Simulation summary

compound, symmetry, case, method, remark, result, experiment
MgGeN2, I-42d, -, PET-OMat-S (machine-learned potential), -, elastic constant C44 132.0 GPa; Poisson's ratio (Hill average) 0.264; longitudinal speed of sound in a polycrystal 7.646 km/s; transverse speed of sound in a polycrystal 4.332 km/s; elastic Debye temperature 625.1 K, -
XeNO3F (xenon fluoride nitrate), "P21/c, monoclinic", -, r2SCAN+rVV10, -, cohesive energy with spin-orbit coupling 2.60 eV/atom, -
MgCdTe2, "Pmc21, orthorhombic", -, r2SCAN+rVV10, -, shear modulus 12.8 GPa; Young's modulus 34.7 GPa; Poisson ratio 0.36; density 4.78 g/cm³; hydrostatic bulk modulus 40.3 GPa; universal anisotropy index 0.24, -
BaAs2Te2Se6, "P-1, triclinic", -, r2SCAN+rVV10, -, bulk over shear modulus 2.38; longitudinal sound speed 2.63 km/s; transverse sound speed 1.36 km/s; mean sound speed 1.53 km/s; Debye temperature 146 K; minimum lattice thermal conductivity 0.31 W/(m K), -
KSrCO3F, P-6m2, -, DFT (LDA), -, formation energy -2.85 eV per atom, -
calciotantite (CaTa4O11), -, -, r2SCAN shifted to the HSE06 gap, -, refractive index at long wavelengths 2.08; electronic permittivity 4.34; refractive index at 589 nm 2.13; birefringence at long wavelengths 0.060; birefringence at 589 nm 0.068; Abbe number 30, -
NiWTe, "P3m1, trigonal", -, PBEsol+DMFT, -, computed band gap 0.00 eV, -
Hf3IrC, "Cmcm, orthorhombic", -, DFT-r2SCAN, -, states at the Fermi level 0.75 per eV per atom, -
K2Sn(BO3)2, R-3m, 119Sn Mössbauer spectrum, DFT-r2SCAN, -, isomer shift against CaSnO3 or SnO2 (Sn) -0.23 mm/s; quadrupole splitting (Sn) -0.21 mm/s; field gradient Vzz (Sn) 2.53 ×10²¹ V/m²; field gradient's asymmetry (Sn) 0.00, -
NiAs-type nickel antimonide(0001) surface, -, "Sb-terminated, with Ni beneath", DFT-r2SCAN, -, work function 4.76 eV, -
CsGdNi4Si4, P4/mmm, -, DFT-r2SCAN, -, mean surface energy of the equilibrium shape 0.68 J/m²; share of the equilibrium shape on its main form of face 55 %; flatness of the equilibrium shape 2.88; elongation of the equilibrium shape 1; sphericity of the equilibrium shape 0.77; formation energy of a 5 nm particle -0.342 eV per atom, -
In2Te2Se, I41md, -, r2SCAN+rVV10, -, volume 40.0 Å³ per atom, -
"a-B–C (34 at.% B and 66 at.% C, mass density 2.006 g cm⁻³)", -, -, r2SCAN+rVV10, a learned potential made the glass, pressure -2.5 GPa, -
Cd6SSeTe4, "Cm, monoclinic", -, DFT-PBEsol, -, volume 31.9 Å³ per atom, -
SrAu2SnSe4, I222, -, HSE06 with spin–orbit coupling, -, undoped Seebeck coefficient (900 K) 112 μV/K, -
Ca6AgZn5, "Cmmm, orthorhombic", -, DFT-r2SCAN, -, reflectance (450 nm) 51 %; reflectance (550 nm) 47 %; reflectance (633 nm) 49 %; reflectance (650 nm) 57 %, -
elpasolite Rb2NaInF6, -, -, DFT-r2SCAN, -, energy above hull 0.0 meV/atom; cohesive energy 4.04 eV/atom; density 4.33 g/cm³, -
Sc3NiPd2, "P4/mmm, tetragonal", -, DFT-r2SCAN, -, mean Bader basin volume (Sc) 10.9 Å³; mean Bader basin volume (Ni) 21.3 Å³; mean Bader basin volume (Pd) 24.4 Å³, -
TlYS2, "R-3m, rhombohedral", -, r2SCAN+rVV10, -, electron effective mass 0.94 electron masses, -
yuanjiangite (AuSn), -, -, DFT-PBEsol, -, volume 22.5 Å³ per atom, volume = 22.35 Å³/atom (diffraction)
NOF (nitrosyl fluoride), "P212121, orthorhombic", pressurized to 3 GPa, HSE06+D3(BJ), "doubtful: the cells may differ in a second way, such as a distortion that only some of them made, so their differences needn't come from the stated change", computed band gap 4.37 eV, -
Y4AuGa12, "Im-3m, cubic", -, DFT-r2SCAN, -, nearest neighbours (Au–Ga) 2.64 Å; nearest neighbours (Ga–Ga) 2.73 Å; nearest neighbours (Y–Ga) 3.05 Å, -
CaMn3Sn4O12, "Im-3, cubic", -, r2SCAN+U, -, computed least direct gap 0.98 eV; computed band gap with spin-orbit coupling 0.96 eV, -
Sc2Hg3Sb4, "P-43m, cubic", uniaxial strain ∥ [110]: +2.4%, revTPSS, -, hole mass (harmonic mean over directions) 0.115 m_e, -
NiAlGe, "P4/nmm, tetragonal", -, DFT-r2SCAN, -, plasma frequency 5.23 eV; rms Fermi velocity 6.79 ×10⁵ m/s; resistivity times mean free path 12.4 ×10⁻¹⁶ Ω m²; lowest plasma frequency 4.04 eV; highest plasma frequency 5.73 eV; resistivity times mean free path along best axis 10.6 ×10⁻¹⁶ Ω m², -
CaTiCl5, "C2/c, monoclinic", -, HISS, -, computed band gap 4.16 eV, -
C7H9N, "C2/c, monoclinic", -, r2SCAN+rVV10, -, energy above hull 128 meV/atom; cohesive energy 4.76 eV/atom; density 1.21 g/cm³, -
Ag3AuZn, "C2/c, monoclinic", -, DFT (LDA), -, density of states within about 0.2 eV of the Fermi level 0.288 states/eV per atom, -
half-Heusler MgPdSb(100) surface, "F-43m, cubic", "Pd-terminated, with MgSb beneath", DFT-r2SCAN, -, work function 4.21 eV, -
NaLiSc2S4, "P3m1, trigonal", "SL with (m, n) = (1, 1)", revM11, -, median energy of the optical transitions 12.20 eV, -
LiMo4N5, R3m, -, anisotropic Eliashberg theory in r2SCAN, -, superconducting temperature by anisotropic Eliashberg theory in r2SCAN 30.6 K, -
Zr2Cu3AuAl2, P3m1, -, DFT-r2SCAN, -, "electrons per atom (filled shells, Al 3p) 2.7; band centre from the Fermi level (filled shells, Al 3p) -3.13 eV", -